With r2SCAN, we obtain for Ta<sub>4</sub>W<sub>3</sub>Ru (Pmmm) an unscreened Drude plasma energy of 5.79 eV, a minimum principal-axis bare plasma energy ħω_p,min of 5.51 eV, a quasi-static Q<sub>LSPR</sub> (−ε<sub>1</sub>/ε<sub>2</sub>) at 633 nm of 0.06, a solar absorptivity of the opaque material of 37 %, a T<sub>lum</sub> (film thickness 10 nm) of 18 % and a mean imaginary dielectric constant ε₂ due to interband transitions at wavelengths of 800 to 2500 nm of 39.
When unstrained In4Te3 (Pnnm) is measured, the band gap is 0.48 eV. Calculations on tetraindium tritelluride (Pnnm) (-4.5% biaxial strain in the (100) plane, other dimensions held) with HSE06 (remark: doubtful) yield a computed band gap of 0.31 eV.
Calculations on the (101) face of CrMoO<sub>4</sub>F (P4/nmm) (terminated by a half layer of O over a half layer of F, a half layer of O and Mo) with r2SCAN+U yield a computed surface band gap of 1.60 eV.
With r2SCAN with HSE06 band edges, we obtain for H<sub>i</sub> in ordered Ba<sub>0.25</sub>Sr<sub>0.75</sub>O (Cmmm) (in the growth that favours it most) an energy of defect formation with the Fermi level at the gap centre of 0.75 eV.
With r2SCAN, we obtain for ScAgCaTe3 (Cmcm, #63) a r²SCAN energy gap without spin-orbit interaction of 0.66 eV.
With r2SCAN, we obtain for the (101) face of orthorhombic dibarium silicate (Pnma) (terminated by 2 O over Ba) an energy of occupied surface states above the valence band maximum of 0.67 eV, a surface LUMO depth below the bulk conduction band minimum of 1.71 eV and an azimuthally averaged tensile surface stress of 0.1 N/m.
With r2SCAN, we obtain for Ta4W3Pt (Pmmm) a formation enthalpy of -0.23 eV/atom.
Calculations on Sc4GeBiSe2 (P2/m) with r2SCAN yield a 6s-projected electron count per Bi site in the occupied bands of 1.6, an occupied Bi 6s band center relative to the Fermi level of -11.55 eV, a 6p-projected electron count per Bi site in the occupied bands of 3.9, an occupied Bi 6p band center relative to the Fermi level of -2.85 eV, a 4p-projected electron count per Se site in the occupied bands of 4.8 and an occupied Se 4p band center relative to the Fermi level of -4.75 eV.
With r2SCAN+rVV10, we obtain for Cs3Tl3CdCl8 (R-3m) a mean net atomic charge of Cs from Bader analysis of 0.86 e, a mean net atomic charge of Tl from Bader analysis of 0.74 e, a mean net atomic charge of Cd from Bader analysis of 1.23 e and a mean net atomic charge of Cl from Bader analysis of -0.75 e.
Calculations on Cl<sub>S</sub> in Ba<sub>3</sub>ThSe<sub>5</sub>S<sub>2</sub> (Imm2) (in the growth that favours it most) with r2SCAN+rVV10 with HSE06 band edges yield an energy of defect formation with the Fermi level at the gap centre of 0.59 eV.
With r2SCAN, we obtain for Ru(TeO<sub>3</sub>)<sub>2</sub> (P2<sub>1</sub>/c) an elastic constant C<sub>44</sub> of 36.6 GPa, an elastic constant C<sub>55</sub> of 17.5 GPa, an elastic constant C<sub>66</sub> of 13.6 GPa, an elastic constant C<sub>15</sub> of 5.7 GPa, an elastic constant C<sub>25</sub> of -0.6 GPa and an elastic constant C<sub>35</sub> of 9.4 GPa.
Calculations on ordered AlP<sub>0.4</sub>As<sub>0.2</sub>Sb<sub>0.4</sub> (R3m) with r2SCAN (remark: without LO-TO splitting) yield a highest-frequency Γ mode without LO–TO splitting of 442 cm^-1.
Calculations on YRhInGa<sub>4</sub> (P4/mmm) with PBEsol yield a bulk modulus K of 95 GPa.
With r2SCAN, we obtain for Rh<sub>6</sub>In<sub>2</sub>Sn<sub>3</sub>B<sub>2</sub> (P-62m) a ρλ product along the least favorable axis of 25.3 ×10⁻¹⁶ Ω m².
With r2SCAN, we obtain for Li<sub>2</sub>PdF<sub>6</sub> (P4<sub>2</sub>/mnm) a highest polar longitudinal optical phonon frequency of 654 cm^-1.
With r2SCAN, we obtain for ordered LaRh<sub>2</sub>Sb<sub>1.5</sub>As<sub>0.5</sub> (P-4m2) a magnetic moment of 0.00 Bohr magnetons per atom.